{"compound": "Cu₃NiCl₈", "space_group": "C2/m", "method": "r²SCAN+U+rVV10", "volume per atom [A^3/atom]": 20.5}
{"compound": "Na₂NbF₆", "space_group": "P4₂/mnm", "method": "r2SCAN", "volume per atom [A^3/atom]": 14.3, "lab value": "volume = 14.51 Å³/atom (diffraction)"}
{"compound": "CrSeI", "space_group": "Cmcm", "method": "r²SCAN+rVV10", "volume per atom [A^3/atom]": 29.4}
{"compound": "TaVIr₂", "space_group": "P4/mmm", "system": "3 + 3 superlattice", "method": "r2SCAN", "volume per atom [A^3/atom]": 14.8}
{"compound": "L10 MnGa", "space_group": "P4/mmm", "method": "r2SCAN", "volume per atom [A^3/atom]": 14.2}
{"compound": "Ba2CrSbO6", "space_group": "Fm-3m", "method": "PET-OMat-S (machine-learned potential)", "volume per atom [A^3/atom]": 13.7}
{"compound": "CuAsN₂", "space_group": "I4̄2d", "method": "PET-OMAD-S (machine-learned potential)", "volume per atom [A^3/atom]": 11.2}
{"compound": "Ni₃PdAl₄", "space_group": "P4/mmm", "method": "r2SCAN", "volume per atom [A^3/atom]": 12.4}
{"compound": "ordered Sn₀.₄₃₇₅Ge₀.₄₃₇₅Si₀.₁₂₅", "space_group": "P3m1", "system": "-3% biaxial strain in the (10-10) plane", "method": "r2SCAN", "volume per atom [A^3/atom]": 26.4}
{"compound": "LiFe₂GaRh₂O₈", "space_group": "P2₁2₁2₁", "method": "r²SCAN+U", "volume per atom [A^3/atom]": 10.4}
{"compound": "LaLu0.25Sc0.75O3", "space_group": "Pnma", "system": "random alloy", "method": "r2SCAN", "volume per atom [A^3/atom]": 13.7}
{"compound": "Rb₂SrI₂Cl₂", "space_group": "I4/mmm", "method": "r²SCAN+rVV10", "volume per atom [A^3/atom]": 40.9}